Table 2. Electron affinity of some elements
Element	EA (eV)
platinum	2.13
ruthenium	1.05
astatine	2.42
potassium	0.50
lanthanum	0.56
tungsten	0.82